Simulation summary

PET-OMAD-S (machine-learned potential) gives monoclinic ordered Mg₀.₅Zn₀.₅Se₀.₇₅Te₀.₂₅ [No. 6] a lowest zone-center optical phonon frequency (negative if imaginary) of 43.51 cm⁻¹.
PET-OMat-S (machine-learned potential) predicts that tetragonal ScCuMnGe₂ [No. 119] (on the lattice of YCuMnGe2) has a lowest zone-center optical phonon frequency (negative if imaginary) of 72.42 cm⁻¹.
r2SCAN+D3(BJ) gives orthorhombic MgAgAsO₄ [No. 63] a lowest zone-center optical phonon frequency (negative if imaginary) of 53.24 cm⁻¹, a mean electronic dielectric constant ε∞ of 3.590 and a zero-frequency electronic refractive index (directional average) of 1.895.
PET-OMAD-S+D3(BJ) (machine-learned potential) gives hexagonal ordered GaTe₀.₅Se₀.₅ [No. 187] a lowest zone-center optical phonon frequency (negative if imaginary) of 26.34 cm⁻¹.
PBEsol gives CdZnSe2 [Pmc21] a lowest zone-center optical phonon frequency (negative if imaginary) of 35.78 cm⁻¹.
PBEsol gives tetragonal Pt₂CdCu [No. 123] a lowest zone-center optical phonon frequency (negative if imaginary) of 82.75 cm⁻¹, a phonon contribution to the basal-plane electrical resistivity at 300 K of 4.004 μΩ·cm, a phonon contribution to the c-axis resistivity at 300 K of 4.307 μΩ·cm, a λe-ph of 0.164 and an electron MFP at 300 K of 25.44 nm.
HSE06 predicts that Zn3V2O8 [P-1] (at 15 GPa) has a lowest zone-center optical phonon frequency (negative if imaginary) of -68.19 cm⁻¹.
PBEsol predicts that tetragonal SrCaLa₂Cu [No. 123] has a lowest zone-center optical phonon frequency (negative if imaginary) of 30.45 cm⁻¹.
r2SCAN+D3(BJ)-ATM gives monoclinic Rb₂Li₂ThO₄ [No. 12] (+1.5% biaxial strain in the (010) plane) a lowest zone-center optical phonon frequency (negative if imaginary) of 43.01 cm⁻¹, a mean electronic dielectric constant ε∞ of 3.199 and a zero-frequency electronic refractive index (directional average) of 1.788.
MACE-MPA-0 (machine-learned potential) predicts that monoclinic Ca₂HfVSb₄ [No. 10] (on the lattice of Ca2HfZrSb4) has a lowest zone-center optical phonon frequency (negative if imaginary) of -25.80 cm⁻¹.
SevenNet-0 (machine-learned potential) gives Sr2AlNbO6 [Fm-3m] a lowest zone-center optical phonon frequency (negative if imaginary) of -45.11 cm⁻¹.
r2SCAN predicts that cubic ordered HfAuIn₀.₂₅Ga₀.₇₅ [No. 215] (at 4 GPa) has a lowest zone-center optical phonon frequency (negative if imaginary) of 84.70 cm⁻¹.
r2SCAN predicts that zinc-blende Si₀.₅Ge₀.₅ [No. 216] (+0.75% uniaxial strain along [110]) has a lowest zone-center optical phonon frequency (negative if imaginary) of 412.2 cm⁻¹, an average κL at 300 K of 127.3 W/mK and a direction-averaged lattice contribution to the thermal conductivity at 300 K with every element isotopically pure of 192.7 W/mK.
PBEsol gives TiMo2NbC2 [Pm] a lowest zone-center optical phonon frequency (negative if imaginary) of 169.5 cm⁻¹, a λe-ph of 0.326 and an electron MFP at 300 K of 7.549 nm.
PBEsol gives trigonal Rb₂LaScS₄ [No. 164] a lowest zone-center optical phonon frequency (negative if imaginary) of 47.17 cm⁻¹, a mean electronic dielectric constant ε∞ of 5.389, a zero-frequency electronic refractive index (directional average) of 2.321 and a birefringence Δn (ne − no) of -0.317.
r2SCAN predicts that SrB2O4 [Cccm] has a lowest zone-center optical phonon frequency (negative if imaginary) of 35.07 cm⁻¹, a mean electronic dielectric constant ε∞ of 2.752 and a zero-frequency electronic refractive index (directional average) of 1.659. Experimentally, SrB2O4 (Pbcn) has a refractive index of 1.66 (powder, at 589 nm, greatest principal value, grain immersion).
vdW-DF-C09 predicts that orthorhombic Ca₃SeC₃ [No. 65] has a lowest zone-center optical phonon frequency (negative if imaginary) of 25.58 cm⁻¹.
SOGGA predicts that tetragonal Ba₂CuAgN [No. 123] has a lowest zone-center optical phonon frequency (negative if imaginary) of 35.51 cm⁻¹.
PBEsol gives Sc5Co4Fe [P4/mmm] a lowest zone-center optical phonon frequency (negative if imaginary) of 61.63 cm⁻¹.
r2SCAN predicts that rhombohedral Na₂PbSnCl₆ [No. 146] (-3% uniaxial strain along [0001]) has a lowest zone-center optical phonon frequency (negative if imaginary) of 53.11 cm⁻¹, a mean electronic dielectric constant ε∞ of 3.389, a zero-frequency electronic refractive index (directional average) of 1.841 and a birefringence Δn (ne − no) of -0.020.
PET-OMat-S (machine-learned potential) gives tetragonal RhIn₂ [No. 123] (on the lattice of CoIn2) a lowest zone-center optical phonon frequency (negative if imaginary) of 96.85 cm⁻¹.
PBEsol predicts that orthorhombic Ba₂HfOS₃ [No. 71] has a lowest zone-center optical phonon frequency (negative if imaginary) of -40.50 cm⁻¹, a mean electronic dielectric constant ε∞ of 6.194 and a zero-frequency electronic refractive index (directional average) of 2.489.
r2SCAN predicts that W2TaAl3 [Cmmm] has a lowest zone-center optical phonon frequency (negative if imaginary) of 96.93 cm⁻¹.
r2SCAN+D3(BJ) predicts that orthorhombic LaSeCl [No. 59] has a lowest zone-center optical phonon frequency (negative if imaginary) of -36.91 cm⁻¹.